Computed values

Compound & Space group & Theory & Entropy of lattice vibrations at 50 K [J/(mol K)] & Entropy of lattice vibrations at 100 K [J/(mol K)] & Entropy of lattice vibrations at 200 K [J/(mol K)] & Entropy of lattice vibrations at 298 K [J/(mol K)] & Entropy of lattice vibrations at 600 K [J/(mol K)] & Entropy of lattice vibrations at 1000 K [J/(mol K)] & observed \\
\hline
Y3NbO7 & C2221 & DFT (r2SCAN) & 14 & 54 & 146 & 224 & 393 & 527 & - \\
CoAlCr4S8 & F-43m & DFT (r2SCAN) & 15 & 73 & 211 & 325 & 552 & 725 & - \\
calcite-type GaBO3 & R-3c & DFT (r2SCAN) & 1.5 & 9.5 & 35.5 & 61.5 & 125.0 & 181.5 & - \\
CsNbO3 & P21/c & DFT (r2SCAN) & 21.5 & 50.0 & 98.0 & 134.5 & 211.0 & 272.0 & - \\
Cu2ZrTe2S & C2/m & DFT (r2SCAN) & 28.2 & 81.6 & 164.4 & 219.6 & 321.0 & 396.6 & - \\
LiTaO2 & P63/mmc & DFT (r2SCAN) & 2.0 & 10.4 & 36.8 & 63.6 & 123.2 & 171.6 & - \\
Ca2Sb2O7 & Fd-3m & DFT (r2SCAN) & 7 & 38 & 121 & 195 & 358 & 491 & - \\
GeAsP & P21 & r2SCAN+rVV10 & 9.9 & 28.8 & 63.3 & 88.8 & 138.3 & 175.8 & - \\
SrHfGeO5 & C2/c & DFT (r2SCAN) & 15.2 & 49.6 & 116.8 & 172.8 & 292.0 & 388.8 & - \\
AgCrF4 & P21/c & r2SCAN+U & 27.0 & 60.6 & 120.6 & 167.4 & 262.2 & 336.6 & - \\
CePdBi & F-43m & r2SCAN+rVV10 & 21.6 & 58.2 & 105.3 & 134.1 & 186.0 & 224.1 & - \\
MgCr2O4 & Fd-3m & r2SCAN+U & 2.1 & 13.3 & 52.5 & 95.2 & 196.0 & 280.0 & standard entropy = 118 J/(mol K) (polycrystal, 298.15 K, low-temperature calorimetry) \\
TiCu2 & Cmcm & DFT (r2SCAN) & 6.0 & 26.1 & 64.5 & 91.5 & 141.9 & 179.7 & - \\
Se2S & P21 & r2SCAN+rVV10 & 20.7 & 47.7 & 87.3 & 114.3 & 164.4 & 202.2 & - \\
L21 Ni2HfGa & - & DFT (r2SCAN) & 16.4 & 52.0 & 108.8 & 146.0 & 214.0 & 264.8 & - \\
Gd5Pb3 & P63/mcm & DFT (r2SCAN) & 83.2 & 190.4 & 319.2 & 396.8 & 535.2 & 636.8 & - \\
Sm4Si2O7S3 & I41/amd & DFT (r2SCAN) & 30 & 102 & 243 & 355 & 592 & 784 & - \\
TaW & Imma & DFT (r2SCAN) & 5.4 & 22.0 & 50.0 & 68.6 & 102.6 & 127.8 & - \\
BiMn3(BO3)4 & C2 & r2SCAN+U & 18 & 72 & 198 & 310 & 572 & 802 & - \\
Ba2YOsO6 & Fm-3m & DFT (r2SCAN) & 23 & 76 & 174 & 249 & 405 & 528 & - \\
ZnScGaO4 & Imma & DFT (r2SCAN) & 5.6 & 25.9 & 78.4 & 126.0 & 231.7 & 316.4 & - \\
CrP4 & C2/c & DFT (r2SCAN) & 2.5 & 16.0 & 56.0 & 93.0 & 170.5 & 232.0 & - \\
BaMg2Ga2N4 & Cm & DFT (r2SCAN) & 10.8 & 42.3 & 114.3 & 176.4 & 311.4 & 421.2 & - \\
K2Zn3(SeO3)4 & C2/c & DFT (r2SCAN) & 67 & 187 & 384 & 536 & 853 & 1109 & - \\
ordered Cd0.75Zn0.25O & P-43m & DFT (r2SCAN) & 8.0 & 20.0 & 39.8 & 55.4 & 87.0 & 111.8 & - \\
Ag(XeF2)2(PF6) & I4/mcm & r2SCAN+rVV10 & 76 & 172 & 312 & 417 & 633 & 804 & - \\
La2(HPO3)3·2H2O & P-1 & DFT (r2SCAN) & 32 & 110 & 260 & 377 & 649 & 888 & - \\
marcasite-type CoSe2 & - & DFT (r2SCAN) & 6.0 & 26.7 & 66.0 & 93.0 & 143.4 & 181.5 & CoSe2 (Pa-3): standard entropy = 97.2 J/(mol K) (298 K, slightly extrapolated from data up to 282 K, read from graph) \\
YCoB2 & Pnma & DFT (r2SCAN) & 2.8 & 15.6 & 46.0 & 72.8 & 131.2 & 179.2 & - \\
Ag2SiS3 & P21/c & DFT (r2SCAN) & 43.8 & 91.8 & 163.2 & 213.6 & 311.4 & 385.8 & - \\
LiNbO3-type FeScO3 & R3c & r2SCAN+U & 2.5 & 14.5 & 50.5 & 84.5 & 159.5 & 220.5 & - \\
ordered Sn0.5Ge0.5S & Pmc21 & r2SCAN+rVV10 & 10.8 & 27.4 & 54.0 & 72.2 & 105.8 & 131.2 & - \\